HfGeSiN4 (Cm, no. 8), neutral Vac_N defect (site 6 of 6), 28-atom host supercell by PBEsol -> computed highest occupied to lowest unoccupied eigenvalue gap 0.000 eV
ScGeMoO6 (P42nm, no. 102) by r2SCAN+U -> Neel temperature 16 K, molecular-field ordering temperature 24 K, Curie–Weiss θ -27 K, bandwidth of spin-wave excitations 14 meV, maximum magnon velocity 9.0 km s⁻¹, slowest spin-wave velocity v_sw 4.0 km s⁻¹
Fe2Co3Pt2 (C2/m) by AM05 -> near-Fermi-level density of states (DOS, window half-width ≈ 0.4 eV) 1.146 states/eV per atom, spin polarization around the Fermi energy -42.88 %, maximum local spin moment 2.646 μB
Sr2CaMoO6 (Fm-3m, no. 225), hole transport by r2SCAN + spin-orbit coupling -> Seebeck coefficient (1e+18 cm⁻³ doping, 300 K) 743 μV/K, Seebeck coefficient (1e+19 cm⁻³ doping, 300 K) 545 μV/K, Seebeck coefficient (1e+20 cm⁻³ doping, 300 K) 349 μV/K, Seebeck coefficient (1e+21 cm⁻³ doping, 300 K) 166 μV/K
Au5Zn2Al2 (C2/m) by r2SCAN -> interband ε_2 at 0.5 eV 98, interband ε_2 at 0.75 eV 80, interband ε_2 at 1 eV 44, interband ε_2 at 1.25 eV 30, interband ε_2 at 1.5 eV 21, interband ε_2 at 2 eV 18
Cr2ZrSbO8 (Cmmm, no. 65) by r2SCAN+U -> ⟨V_Bader⟩(Cr) 7.5 Å^3, ⟨V_Bader⟩(Zr) 9.8 Å^3, ⟨V_Bader⟩(Sb) 8.8 Å^3, ⟨V_Bader⟩(O) 12.3 Å^3
Sc3Ag4Si4 (Immm, no. 71) by r2SCAN -> C44 60.5 GPa, C55 39.1 GPa, C66 52.4 GPa
Y2CuSn3 (Fmmm, no. 69) by r2SCAN -> density of states at the Fermi energy 0.32 per eV per atom
Li3Nb4O12 (P1, no. 1) by r2SCAN and HSE06 -> maximum thickness-shear electromechanical coupling coefficient k² 55.1 %, max. e31,f (clamped film) 5.28 C/m2, (e_31,f²/ε)_max 43.7 GPa
V2SiO4 (Pnma, no. 62) by r2SCAN+U -> Bader partial charge averaged over V sites 1.53 e, Bader partial charge averaged over Si sites 3.29 e, Bader partial charge averaged over O sites -1.59 e
Cr2AgS4 (I41/amd, no. 141), Zn_Ag defect, substitution level 1/4 by PBEsol+DMFT -> long-time d-shell moment in the paramagnet (maximum over sites) 2.958 μB, max. instantaneous d moment 3.217 μB
orthorhombic perovskite AgNbO3 (Pbcm, no. 57) by r2SCAN -> mean atomic volume 12.2 Å³/atom; vs experiment: volume = 12.15 Å³/atom (292 K, diffraction)
Hf4CoCu (P4/mmm) by r2SCAN -> magnetic moment per atom 0.20 μB per atom
V(110)/Y2SiO5(−111) interface by r2SCAN+rVV10 (remark: this method failed a lab check: a work of adhesion's change between two substrates) -> work of separation 1.78 J m⁻², W_adh (upper limit 2 × metal surface energy) 1.78 J m⁻², contact angle θ 113 degrees
Hf4Zn3Ga (Pmm2) by r2SCAN -> partial DOS of Hf 5d states at E_F per eV and Hf atom 1.08, partial DOS of Zn 3d states at E_F per eV and Zn atom 0.027, partial DOS of Ga 4s states at E_F per eV and Ga atom 0.023, partial DOS of Ga 4p states at E_F per eV and Ga atom 0.22
rutile TiO2 (P42/mnm, no. 136), H_i defect by HSE06 (remark: sensitive to the host's soft mode; shallow levels aren't counted) -> max. stable charge state 1 e, lowest stable net charge 0 e
YMgPdIn (F-43m, no. 216) by r2SCAN -> interband ε_2 at 3 eV 13, interband ε_2 at 5 eV 10
Tl3InU2Se6 (C2/m, no. 12) by r2SCAN+rVV10 -> ⟨V_Bader⟩(Tl) 30.9 Å^3, ⟨V_Bader⟩(In) 19.2 Å^3, ⟨V_Bader⟩(U) 22.0 Å^3, ⟨V_Bader⟩(Se) 32.1 Å^3
BaPt3P (P4/nmm, no. 129) by r2SCAN -> unscreened intraband plasma energy 3.55 eV, unscreened plasma energy (minimum over polarisation directions) 3.48 eV, lowest plasmon frequency 12.99 eV, opaque-surface solar absorptance α_sol 48 %, visible light transmittance of a 10 nm film 25 %, spectral extent of optical hyperbolicity 0.00 eV
ordered W0.5Mo0.5O3 (R3m, no. 160), pressure: 4 GPa by revPBE0 -> lowest optical phonon frequency at Γ (imaginary shown as negative) -63.68 cm^-1
BaBiSbO6 (P-31c) by r2SCAN -> EFG V_zz (O) -9.14 ×10²¹ V/m², O quadrupolar asymmetry parameter η_Q 0.94, unsigned quadrupole coupling constant (QCC) of O 5.66 MHz, max. NQR freq. (O) 1.51 MHz
YIn2AlS6 (C2/c, no. 15) by r2SCAN+rVV10 -> m_e*[010] 0.64 mₑ, electron mass 18° off the a-axis 0.68 mₑ, electron effective mass at 18° from c* 1.4 mₑ
ZnGaAlS2O2 (C2, no. 5), (001) plane strained biaxially by +2%, remaining dimensions unchanged by LDA -> computed smallest direct gap 1.394 eV
NaGaCl3Br (Cc) by TASK -> computed band gap E_g 5.52 eV
Tm2Ni2Pb (Cmmm, no. 65) by r2SCAN (remark: 4f moments left out) -> magnetic moment per atom 0.00 μB per atom
Ca3Al3NbSi2O14 (P321), Nb vacancy by HSE06 -> transition level ε(−/2−) measured from the VBM 2.81 eV, transition level ε(−/2−) measured down from the CBM 2.78 eV, transition level ε(2−/4−) measured from the VBM 2.91 eV, transition level ε(2−/4−) measured down from the CBM 2.69 eV, transition level ε(4−/5−) measured from the VBM 3.22 eV, transition level ε(4−/5−) measured down from the CBM 2.38 eV
ZnTe (F-43m), Ge migration by the interstitial mechanism, zinc-blende, charge +2 by HSE06 -> energy barrier for three-dimensional migration 1.38 eV
amorphous Si23Sb5S62Te10 by r2SCAN+rVV10 (remark: a learned potential made the glass) -> phonon heat capacity C_v(500 K) in the harmonic approximation 0.517 J/g·K, phonon heat capacity C_v(600 K) in the harmonic approximation 0.527 J/g·K
Zr8Au(0 0 1) (I4/mmm, no. 139), t_film = 6.3 Å by r2SCAN+SOC (remark: doubtful) -> near-Fermi-level density of states (DOS, window half-width ≈ 0.2 eV) 1.260 states/eV per atom
1T-NbSe2 by r2SCAN+rVV10 -> interband ε_2 at 0.5 eV 16, interband ε_2 at 0.75 eV 15, interband ε_2 at 1 eV 18, interband ε_2 at 1.25 eV 15, interband ε_2 at 1.5 eV 8.7, interband ε_2 at 2 eV 4.5
Ba2Ca2As2O (I4/mmm, no. 139) by r2SCAN + spin-orbit coupling (remark: The undoped crystal's own electrons and holes change the coefficient by 10 μV/K or more up to 10¹⁸ per cm³ at 900 K, and the second set's often at heavier doping and lower temperature too. Those values hang on the gap, and on giving electrons and holes the same relaxation time. r2SCAN usually makes a gap too narrow. HSE06 gives these bands a gap of 0.97 eV) -> 600 K thermoelectric power (TEP) without doping -90 μV/K, 900 K thermoelectric power (TEP) without doping -96 μV/K
C13H7Cl2FO2 (P21, no. 4) by HSE06 -> computed band gap E_g 3.68 eV